## ZnTiMo(PO4)3 in No. 161
r2SCAN+U results
mean Bader basin volume (Zn): 10.3 Å³
mean Bader basin volume (Ti): 7.1 Å³
mean Bader basin volume (Mo): 12.1 Å³
mean Bader basin volume (P): 2.8 Å³
mean Bader basin volume (O): 15.3 Å³

## Be5Ti in No. 191
HSE06 results
lowest optical phonon at the zone centre (negative if imaginary): 292.2 cm⁻¹

## Sn2Ge3SSe4 in No. 160
PET-OMat-S (machine-learned potential) results
lowest optical phonon at the zone centre (negative if imaginary): 34.09 cm⁻¹

## SiAsPo3 in No. 148
r2SCAN+rVV10 results
states at the Fermi level per eV per atom of its element (As 4s): 0.00
states at the Fermi level per eV per atom of its element (As 4p): 0.00
states at the Fermi level per eV per atom of its element (Si 3p): 0.00
states at the Fermi level per eV per atom of its element (Po 6p): 0.001

## Se2O5 in P21/c, electrons
HSE06 + SOC results
Seebeck coefficient at 300 K (doping 1e+18 per cm³): -662 μV/K
Seebeck coefficient at 300 K (doping 1e+19 per cm³): -464 μV/K
Seebeck coefficient at 300 K (doping 1e+20 per cm³): -270 μV/K
Seebeck coefficient at 300 K (doping 1e+21 per cm³): -97 μV/K

## Mg2GeS4 in No. 62, point defect Va_Ge
HSE06 results
remark: further charges may be stable
transition level above valence band (+2/+1): 1.49 eV
transition level below conduction band (+2/+1): 2.01 eV
transition level above valence band (+1/0): 1.54 eV
transition level below conduction band (+1/0): 1.96 eV
transition level above valence band (0/-2): 2.63 eV
transition level below conduction band (0/-2): 0.86 eV

## BeS in P63mc
r2SCAN results
gap slope with pressure: -21.4 meV/GPa
calculated gap slope with log volume: 2.08 eV
calculated least direct gap slope with log volume: 0.64 eV
hydrostatic bulk modulus: 97.4 GPa
experimental value: BeS (F-43m): bulk modulus = 105 GPa

## chromium tantalate (CrTaO4) in No. 109
r2SCAN+U results
bulk modulus: 233 GPa
experimental value: CrTaO4 (alloy, P42/mnm): bulk modulus = 181 GPa

## K4ZrTe4 in No. 137
r2SCAN+rVV10 shifted to the HSE06 gap results
refractive index at long wavelengths: 2.13
electronic permittivity: 4.56
refractive index at 589 nm: 2.32
birefringence at long wavelengths: 0.013
birefringence at 589 nm: 0.019
Abbe number: 6.8

## YRh2Sn in No. 194, (10-10) slab, 11.5 Å thick layer
r2SCAN results
work function: 3.8 eV

## W in place of Ni at the interface of NiSi2(110) on Si(110), 1.59×10¹⁴ per cm²
HSE06 results
remark: another sort of site lies lower; a nearly equal site gives another shift; an idealized interface; the same calculation in r2SCAN failed its lab check
electron barrier: 0.44 eV
hole barrier: 0.71 eV

## α-tin monoxide in No. 129
r2SCAN + SOC results
remark: The undoped crystal's own electrons and holes change the coefficient by 10 μV/K or more up to 10²⁰ per cm³ at 300 K, up to 10²⁰ at 600 K and up to 10²⁰ at 900 K, and the second set's often at heavier doping and lower temperature too. Those values, of which some even have their sign reversed, hang on the gap, and on giving electrons and holes the same relaxation time. r2SCAN usually makes a gap too narrow. HSE06 gives these bands a gap of 0.27 eV
undoped Seebeck coefficient (300 K): -108 μV/K
undoped Seebeck coefficient (600 K): -90 μV/K
undoped Seebeck coefficient (900 K): -81 μV/K

## CaRu2H6 in Pnma
r2SCAN results
bulk modulus: 109 GPa

## Pb2GdSbO6 in No. 12
r2SCAN results
magnetisation: 0.56 T

## KInMo2O8 in Pnma
r2SCAN shifted to the HSE06 gap results
onset of direct absorption at 1 per μm: 5.37 eV
calculated onset above band gap: 0.07 eV
onset of direct absorption at 10 per μm: 5.59 eV
direct absorption at 589 nm: 0.00 per μm
efficiency of an ideal solar cell 0.5 μm thick by direct absorption: 0.0 %

## Lu6UO12 in No. 148
HSE06 results
electronic permittivity: 3.97
refractive index: 1.99
birefringence: 0.049
reflectance below the gap: 0.110
electronic polarisability: 30.1 Å³ per formula unit

## Co3Ge2 in No. 166
r2SCAN results
bulk modulus: 153 GPa

## Ca2Pt3Ge2 in No. 12
r2SCAN results
elastic constant (C44): 47.5 GPa
elastic constant (C55): 28.5 GPa
elastic constant (C66): 52.4 GPa
elastic constant (C15): -0.2 GPa
elastic constant (C25): -4.1 GPa
elastic constant (C35): 8.3 GPa

## scandium monotelluride (ScTe) in No. 225, (100) slab
r2SCAN results
work function: 3.5 eV

## ScAlO3 in P63cm, (21-30) surface
r2SCAN results
surface energy: 1.4 J/m2

## Ba6GeO2 in No. 12
r2SCAN+rVV10 results
remark: elastically unstable
elastic constant (C44): -2.2 GPa
elastic constant (C55): 9.3 GPa
elastic constant (C66): 18.4 GPa
elastic constant (C15): -1.7 GPa
elastic constant (C25): -0.8 GPa
elastic constant (C35): 4.6 GPa

## YRh2As2 in No. 129, point defect Rh_i⁰, supercell size: 30 atoms, reference: pure elements
r2SCAN results
defect formation energy: 1.8 eV

## LiLa4Mn3O12 in P-1
HSE06 results
sizes of the largest moments within atomic spheres (Mn): 3.13 μB

## La6CoPb2 in No. 225
r2SCAN results
volume: 32 Å³/atom